First-principles data

Crystal  Space group  Case  lab value  Method  Calculated band gap [eV]
Pb2O3  P21/c  -  -  HSE06  2.07
Zr₃BC₃  P4/mmm  -  -  BLYP  0.00
Mg₄S₂SeTe  P3m1  (0001)-plane biaxial strain: +2%  -  GW (G0W0 from PBE)  2.93
La4SbP2O  Cmcm  -  -  r2SCAN+rVV10  0.00
ZnBe₃Te₄  P-43m  -  -  GW (G0W0 from r2SCAN)  3.16
K₅TiCl₈  Cmmm  -  -  HSE06  2.91
lanthanum sulfate (La₂(SO₄)₃)  C2/c  -  -  HSE06  7.41
AgUO₂(AsO₄)  P-1  -  -  r2SCAN  1.72
MgSn₂Te₃  Fddd  -  -  r2SCAN+rVV10  0.55
La3YbCu2O8  P4mm  -  -  HSE06  2.20
SiH8  I-4m2  at 2 GPa  -  GW (G0W0 from r2SCAN)  10.39
Bi₂Se₂Te  R3m  -  Bi2Se2Te (alloy, R-3m): band gap = 0.25 eV (ARPES at 10-80 K)  r2SCAN+D3(BJ)  0.61
La₁₁Mg₉Ag₄  Cmmm  -  -  HSE06  0.00
MnNiPd₁₄  P4/mmm  -  -  r2SCAN  0.00
CdF₂·H₂O  Cmc2₁  -  -  HSE06  5.34
Bi₂ZnO₄  C2/m  -  -  HSE06  3.00